[PBE0] Pb3ZnS2Te2 (P3m1): computed smallest direct gap = 2.367 eV
[optB88-vdW] magnesium zinc mercury telluride MgZn3Hg2Te6 (C2), (001)-plane biaxial strain: -1.6%: computed smallest direct gap = 0.701 eV
[DD-r²SCANH] Li2ScTlS2Se2 (P1), uniaxially strained by -1.5% along [010]: computed smallest direct gap = 3.324 eV
[GLLB-SC] PbBeZn2Se4 (P3m1): computed smallest direct gap = 2.144 eV
[mTASK] gallium chloride GaCl2 (Cm): computed smallest direct gap = 5.596 eV
[HISS] Ga2Al3As4Sb (Imm2), (010) facet, d_slab = 6.1 Å: computed smallest direct gap = 1.126 eV
[DD-r²SCANH] RbKZnSn intermetallic (P21/m), +3.6% biaxial strain in (001), no Poisson relaxation (remark: doubtful: the k-points may have missed a band edge, or a crossing of bands): computed smallest direct gap = 1.226 eV
[PBEsol+D3(BJ)] Cs4CdZnGe2 (C2/m): computed smallest direct gap = 0.319 eV
[HSE06+D3(BJ)] C4H10N2S4 (P21/c): computed smallest direct gap = 1.627 eV, hole mass (harmonic mean over directions) = 1.302 m_e
[vdW-DF2] LiCuAl2Se4 (I-4): computed smallest direct gap = 1.333 eV
[HSE12s] BaAg2SiS2Te2 (C2): computed smallest direct gap = 1.605 eV, hole mass (harmonic mean over directions) = 0.451 m_e
[HSE06] GeSi4C4Sn (I-4), uniaxially strained by +0.75% along [001]: computed smallest direct gap = 1.829 eV
[GLLB-SC] CdZnTe2 (P-4m2): computed smallest direct gap = 1.453 eV
[B3LYP] CuBiSeTe (R-3m): computed smallest direct gap = 1.344 eV
[r2SCAN] rubidium copper iodide Rb3CuI2 (Immm): computed smallest direct gap = 2.625 eV
[PBEsol] YScO2S (P4mm): computed smallest direct gap = 3.223 eV
[PBE0-1/3] AlB2P3 (P3m1): computed smallest direct gap = 3.482 eV
[r²SCAN+rVV10] SnSeS4 (P2/m), at 2 GPa: computed smallest direct gap = 1.643 eV
[HSE06+D3] C51H33Cl3O4S4 (P1): computed smallest direct gap = 3.541 eV, hole mass (harmonic mean over directions) = 4.075 m_e
[r²SCAN+rVV10] Ag3TeO3F3 (R3), fixed Ag3SeO3F3 cell: computed smallest direct gap = 0.337 eV
[ωB97X] SnGeSi6 (Pmm2), pressure: 1 GPa: computed smallest direct gap = 5.214 eV
[M05-2X] magnesium zinc sulfide Mg3Zn2S5 (I-4m2): computed smallest direct gap = 5.988 eV
[HSE06] HfTiN2S (I4mm), +0.5% biaxial strain in the (001) plane: computed smallest direct gap = 1.710 eV
[HSE06] rhombohedral WS2: computed smallest direct gap = 2.329 eV; vs observed: smallest direct gap = 2.06 eV (3R, 77 K, A exciton transition energy, exciton binding not added)
[HSE06] B2PAs (P-4m2), uniaxially strained by -1.2% along [100]: computed smallest direct gap = 1.936 eV
[PBEsol+D3(BJ)] magnesium beryllium arsenide MgBe2As2 (P-3m1): computed smallest direct gap = 2.298 eV
[LDA] YTlGeCl6 (P312), on the lattice of YTlGeBr6: computed smallest direct gap = 3.732 eV
[r²SCAN+D3(BJ)-ATM] C8H5ClN4 (P-1): computed smallest direct gap = 3.024 eV
[HSE06] SrZnO2 (Cmcm), on the lattice of BaZnO2: computed smallest direct gap = 3.132 eV; vs observed: SrZnO2 (Pnma): band gap = 3.95 eV (nanostructure, optical absorption edge)
[r²SCAN+D4] BI3 (P63/m), pressure: 4 GPa: computed smallest direct gap = 2.503 eV
[PBEsol] barium zinc tungsten oxide Ba2ZnWO6 (Fm-3m): computed smallest direct gap = 3.150 eV
[DD-PBE0] gallium aluminum antimonide GaAlSb2 (Pmn21): computed smallest direct gap = 0.879 eV